Calculated properties

At the HSE06 level, the (111) surface of Sr(SCN)2 (C2/c) (ending in S over C, from the bulk band edges) shows a conduction band minimum below the vacuum level of 2.14 eV. According to r2SCAN+U shifted to the HSE06 gap, Mg$_3$Mn$_4$O$_7$ (Immm, orthorhombic) has a refractive index for 589 nm light polarised parallel to the a-axis of 1.97, a b-axis refractive index at 589 nm of 1.98 and a real part of the refractive index for E ∥ c at 589 nm of 1.98. According to r2SCAN+U+rVV10, TlMnInBr6 (P-31c) has an effective mass of conduction electrons within the a–b plane of 0.97 mₑ and a m$_e$* along c of 0.89 mₑ. According to r2SCAN with spin–orbit coupling, holes in K3ReO2(CN)4 (P-1) (remark: The holes are so heavy that they may hop rather than move in bands, which the calculation assumes) has a Seebeck coefficient at 600 K and a carrier concentration of 1e+18 cm⁻³ of 776 μV/K, a Seebeck coefficient at 600 K and a carrier concentration of 1e+19 cm⁻³ of 577 μV/K, a Seebeck coefficient at 600 K and a carrier concentration of 1e+20 cm⁻³ of 378 μV/K and a Seebeck coefficient at 600 K and a carrier concentration of 1e+21 cm⁻³ of 169 μV/K. According to r2SCAN, D03 Ta$_3$W has a superconducting energy gap of 0.48 meV, a superconducting gap spread of 28 %, a London magnetic penetration depth of 30 nm, a coherence length of 180 nm, a renormalized Sommerfeld coefficient γ$_0$(1 + λ$_{ep}$) of 15 mJ/(K² mol of formula units) and a density of states at the Fermi level for both spins of 0.97 per eV per atom. At the r2SCAN+rVV10 level, V2PTe2 (R-3m) shows a N(E$_F$) including spin-orbit coupling of 0.39 per eV per atom. According to r2SCAN, Zr$_4$Ir (I4/m, tetragonal) has an average Zr Bader charge of 0.58 e and an average Ir Bader charge of -2.31 e. At the r2SCAN level, Ti$_2$MoNi (P4/mmm, tetragonal) shows a reflectivity (450 nm) of 58 %, a reflectivity (550 nm) of 66 %, a reflectivity (633 nm) of 59 % and a reflectivity (650 nm) of 58 %. According to r2SCAN+rVV10, a HgCdTe$_2$(110) slab (Pbam, orthorhombic) has a γ$_{surf}$ of 0.32 J/m^2. According to r2SCAN+U+rVV10, KFeCl$_3$ (C2/m, monoclinic) has an E_above_hull of 68 meV/atom and a density of 2.49 g cm⁻³. At the r2SCAN level, perovskite YCrO$_3$ shows a highest magnetic moment on any atom of 2.34 Bohr magnetons, a μ_0M_s of 0.00 T and a FM stabilisation energy against the most favourable competing order of -34 meV per magnetic atom. When it is measured, the ordered moment is 3 μB (orthorhombic perovskite, for Cr, neutron diffraction). At the HSE06 level, Zr2W2N3 (C2/m) (+0.8% uniaxial strain along [100]) shows a calculated energy gap of 0.00 eV. At the PBEsol level, orthorhombic FeSi$_2$ shows a V/N of 12.2 A^3/atom. As measured, it has a volume of 12.54 Å³/atom (diffraction). At the r2SCAN level, Zr$_5$Ir$_2$ (C2/c, monoclinic) shows a partial DOS of Zr 4d states at E$_F$ per eV and Zr atom of 0.69 and a partial DOS of Ir 5d states at E$_F$ per eV and Ir atom of 0.21. At the r2SCAN level, GaNbO$_4$ (C2/m, monoclinic) (T/K = 600) shows a 50% thermal conductivity accumulation frequency of 69 cm-1 and a 90% thermal conductivity accumulation frequency of 328 cm-1. According to SCAN+rVV10, SrGe$_2$Br$_5$Cl (Cm, monoclinic) has a V/N of 31.1 A^3/atom.